Task: estimate the PBEsol+DMFT result for Se10 Sn3 V2 [P3̄m1] (at 2 gigapascals).
Answer: electronic specific heat coefficient 83.12 mJ/(mol K²)

Task: estimate the r2SCAN result for S3 Sc1 U1 [Cmcm].
Answer: constant-volume heat capacity at 50 K 27.5 J/(mol K), constant-volume heat capacity at 100 K 66.5 J/(mol K), constant-volume heat capacity at 200 K 103.0 J/(mol K), constant-volume heat capacity at 298 K 114.0 J/(mol K), constant-volume heat capacity at 600 K 122.0 J/(mol K) and constant-volume heat capacity at 1000 K 123.5 J/(mol K)

Q: What does r2SCAN give for B4 Ir1 Rh5 [C2/m]?
A: The ΔE_hull is 39 meV per atom, the E_coh per atom is 6.24 eV per atom, the Fermi-level density of states is 0.47 per eV per atom, the Sommerfeld constant without mass enhancement is 11.1 mJ/(mol K²), the volumetric mass density is 11.1 g/cm³ and the formation energy E_f calculated with spin–orbit coupling (SOC) is -0.327 eV per atom.

Task: estimate the PBEsol+DMFT result for WHfNbO6 [P1].
Answer: electronic specific heat coefficient 12.978 mJ/(mol K²)

Task: estimate the r2SCAN result for La2 Sr1 [P3̄m1].
Answer: ΔE_hull 68 meV per atom, E_coh per atom 3.15 eV per atom, Fermi-level density of states 0.87 per eV per atom, Sommerfeld constant without mass enhancement 6.18 mJ/(mol K²) and volumetric mass density 4.56 g/cm³

Q: What does r2SCAN+U give for Mo1 O6 Sc1 Zr1 [P4₂nm]?
A: The constant-volume heat capacity at 50 K is 19.8 J/(mol K), the constant-volume heat capacity at 100 K is 63.9 J/(mol K), the constant-volume heat capacity at 200 K is 135.0 J/(mol K), the constant-volume heat capacity at 298 K is 171.9 J/(mol K), the constant-volume heat capacity at 600 K is 207.9 J/(mol K) and the constant-volume heat capacity at 1000 K is 218.7 J/(mol K).

Task: estimate the r2SCAN result for As1 Bi1 O5 Sr1 [P1̄].
Answer: vibrational contribution to the entropy at 50 K 20.8 J/(mol K), vibrational contribution to the entropy at 100 K 61.6 J/(mol K), vibrational contribution to the entropy at 200 K 135.2 J/(mol K), vibrational contribution to the entropy at 298 K 192.0 J/(mol K), vibrational contribution to the entropy at 600 K 312.8 J/(mol K) and vibrational contribution to the entropy at 1000 K 409.6 J/(mol K)

Task: estimate the r2SCAN result for CsCl-type ruthenium monosilicide (RuSi).
Answer: vibrational contribution to the entropy at 50 K 1.6 J/(mol K), vibrational contribution to the entropy at 100 K 9.6 J/(mol K), vibrational contribution to the entropy at 200 K 30.0 J/(mol K), vibrational contribution to the entropy at 298 K 46.4 J/(mol K), vibrational contribution to the entropy at 600 K 79.0 J/(mol K) and vibrational contribution to the entropy at 1000 K 104.0 J/(mol K)

Q: What does r2SCAN give for Ag5 Ca2 [Ibam]?
A: The ΔE_hull is 45 meV per atom, the E_coh per atom is 2.85 eV per atom, the Fermi-level density of states is 0.38 per eV per atom, the Sommerfeld constant without mass enhancement is 6.30 mJ/(mol K²) and the volumetric mass density is 6.76 g/cm³.

Q: What does r2SCAN+rVV10 give for P1 Te1 Y2 [R3m]?
A: The ΔE_hull is 56 meV per atom, the E_coh per atom is 5.47 eV per atom, the Fermi-level density of states is 0.49 per eV per atom, the Sommerfeld constant without mass enhancement is 4.64 mJ/(mol K²), the volumetric mass density is 5.41 g/cm³ and the formation energy E_f calculated with spin–orbit coupling (SOC) is -1.777 eV per atom.

Q: What does r2SCAN, quasi-harmonic to first order, at constant pressure, with the electrons' part, if any give for FeAl3N4 [P63mc]?
A: The r2SCAN-calculated heat capacity Cp at 300 K is 128.8 J/(mol K).

Task: estimate the r2SCAN, harmonic, at constant volume result for Ir3 Ru1 [P6₃/mmc].
Answer: CV(298 K) from r2SCAN harmonic phonons 94.8 J/(mol K)

Q: What does r2SCAN give for Fe₀.₇₃B₀.₂₇ metallic glass (remark: a learned potential made the glass)?
A: The vibrational entropy S_vib at 300 K is 2.78 k_B per atom and the vibrational zero-point energy is 53.6 meV per atom.

Q: What does r2SCAN give for Ni2In3 with Ag on 4 of 8 Ni sites?
A: The relative volume of formation is -6.73 %, the energy of formation ΔEf is -0.1033 eV/atom and the formation energy relative to competing phases is 0.036 eV/atom.

Q: What does r2SCAN give for YScZn4 [F-43m]?
A: The ΔE_hull is 62 meV per atom, the E_coh per atom is 2.72 eV per atom, the Fermi-level density of states is 0.64 per eV per atom, the Sommerfeld constant without mass enhancement is 9.00 mJ/(mol K²) and the volumetric mass density is 6.19 g/cm³.

Q: What does r2SCAN give for Ge4 Hf2 Mn3 [Fmmm]?
A: The ΔE_hull is 107 meV per atom, the E_coh per atom is 4.56 eV per atom, the Fermi-level density of states is 0.33 per eV per atom, the Sommerfeld constant without mass enhancement is 7.11 mJ/(mol K²), the volumetric mass density is 9.80 g/cm³ and the formation energy E_f calculated with spin–orbit coupling (SOC) is -0.348 eV per atom.

Task: estimate the r2SCAN result for Ti4 W1 [P2₁/m].
Answer: ΔE_hull 81 meV per atom, E_coh per atom 5.28 eV per atom, Fermi-level density of states 1.23 per eV per atom, Sommerfeld constant without mass enhancement 14.50 mJ/(mol K²), volumetric mass density 7.39 g/cm³ and formation energy E_f calculated with spin–orbit coupling (SOC) 0.065 eV per atom

Task: estimate the r2SCAN result for C3 Cr4 Ga3 Nb2 [C2/c].
Answer: ΔE_hull 14 meV per atom, E_coh per atom 5.12 eV per atom, Fermi-level density of states 0.62 per eV per atom, Sommerfeld constant without mass enhancement 17.4 mJ/(mol K²) and volumetric mass density 7.27 g/cm³

Task: estimate the r2SCAN result for C3 Ge3 W2 Y4 [C2/c].
Answer: ΔE_hull 94 meV per atom, E_coh per atom 6.13 eV per atom, Fermi-level density of states 0.37 per eV per atom, Sommerfeld constant without mass enhancement 10.4 mJ/(mol K²), volumetric mass density 7.90 g/cm³ and formation energy E_f calculated with spin–orbit coupling (SOC) -0.549 eV per atom

Task: estimate the r2SCAN result for Li4Sc3USe8 [R-3m].
Answer: ΔE_hull 23 meV per atom, E_coh per atom 4.50 eV per atom, Fermi-level density of states 0.09 per eV per atom, Sommerfeld constant without mass enhancement 3.4 mJ/(mol K²), volumetric mass density 4.96 g/cm³ and formation energy E_f calculated with spin–orbit coupling (SOC) -1.744 eV per atom

Q: What does PBEsol+DMFT give for Al8 Fe4 Hf1 [I4/mmm] (at 2.5 gigapascals)?
A: The electronic specific heat coefficient is 138.3 mJ/(mol K²).

Q: What does r2SCAN give for KPd2F5 [Pnma]?
A: The vibrational contribution to the entropy at 50 K is 29.6 J/(mol K), the vibrational contribution to the entropy at 100 K is 82.4 J/(mol K), the vibrational contribution to the entropy at 200 K is 171.2 J/(mol K), the vibrational contribution to the entropy at 298 K is 236.8 J/(mol K), the vibrational contribution to the entropy at 600 K is 366.4 J/(mol K) and the vibrational contribution to the entropy at 1000 K is 466.4 J/(mol K).

Task: estimate the PBEsol+DMFT result for Al2 Co3 Cu1 [P4mm] ((001) biaxial strain, ε = +3%).
Answer: electronic specific heat coefficient 47.802 mJ/(mol K²)

Task: estimate the r2SCAN result for Y2PdZn5 [Cmcm].
Answer: ΔE_hull 40 meV per atom, E_coh per atom 2.95 eV per atom, Fermi-level density of states 0.43 per eV per atom, Sommerfeld constant without mass enhancement 8.16 mJ/(mol K²) and volumetric mass density 6.86 g/cm³

Q: What does r2SCAN+rVV10 give for AgAlTeSe [Cc]?
A: The constant-volume heat capacity at 50 K is 41.2 J/(mol K), the constant-volume heat capacity at 100 K is 66.8 J/(mol K), the constant-volume heat capacity at 200 K is 86.8 J/(mol K), the constant-volume heat capacity at 298 K is 93.2 J/(mol K), the constant-volume heat capacity at 600 K is 98.0 J/(mol K) and the constant-volume heat capacity at 1000 K is 99.2 J/(mol K).

Q: What does PBEsol+DMFT give for In3 Ni2 [P3̄m1]?
A: The electronic specific heat coefficient is 4.615 mJ/(mol K²).

Task: estimate the r2SCAN result for Ge2 Mn3 Ni7 [I4/mmm].
Answer: ΔE_hull 25 meV per atom, E_coh per atom 4.43 eV per atom, Fermi-level density of states 0.42 per eV per atom, Sommerfeld constant without mass enhancement 12.0 mJ/(mol K²) and volumetric mass density 8.46 g/cm³

Task: estimate the r2SCAN result for Ga1 Mg23 Y6 [Fm3̄m].
Answer: ΔE_hull 0.0 meV per atom, E_coh per atom 2.36 eV per atom, Fermi-level density of states 0.48 per eV per atom, Sommerfeld constant without mass enhancement 34.2 mJ/(mol K²) and volumetric mass density 2.63 g/cm³

Task: estimate the r2SCAN result for BaAg2Si2 [P4/nmm].
Answer: ΔE_hull 154 meV per atom, E_coh per atom 3.58 eV per atom, Fermi-level density of states 0.43 per eV per atom, Sommerfeld constant without mass enhancement 5.05 mJ/(mol K²) and volumetric mass density 6.19 g/cm³

Task: estimate the r2SCAN result for Sc3Mg3PdPt2 [P-62m].
Answer: ΔE_hull 14 meV per atom, E_coh per atom 4.46 eV per atom, Fermi-level density of states 0.91 per eV per atom, Sommerfeld constant without mass enhancement 19.35 mJ/(mol K²), volumetric mass density 6.87 g/cm³ and formation energy E_f calculated with spin–orbit coupling (SOC) -0.827 eV per atom

Q: What does r2SCAN give for Pd1 Sc1 Si1 [Pnma]?
A: The ΔE_hull is 0.0 meV per atom, the E_coh per atom is 5.27 eV per atom, the Fermi-level density of states is 0.49 per eV per atom, the Sommerfeld constant without mass enhancement is 3.48 mJ/(mol K²) and the volumetric mass density is 6.01 g/cm³.
Experiment gives it a Sommerfeld coefficient of 4.89 mJ/(mol K²) (from 1.9 to 6 K, from the heat capacity, on a polycrystal).

Task: estimate the r2SCAN result for matlockite-type gadolinium oxide chloride (GdOCl).
Answer: constant-volume heat capacity at 50 K 17.1 J/(mol K), constant-volume heat capacity at 100 K 37.5 J/(mol K), constant-volume heat capacity at 200 K 57.3 J/(mol K), constant-volume heat capacity at 298 K 65.1 J/(mol K), constant-volume heat capacity at 600 K 72.0 J/(mol K) and constant-volume heat capacity at 1000 K 73.8 J/(mol K)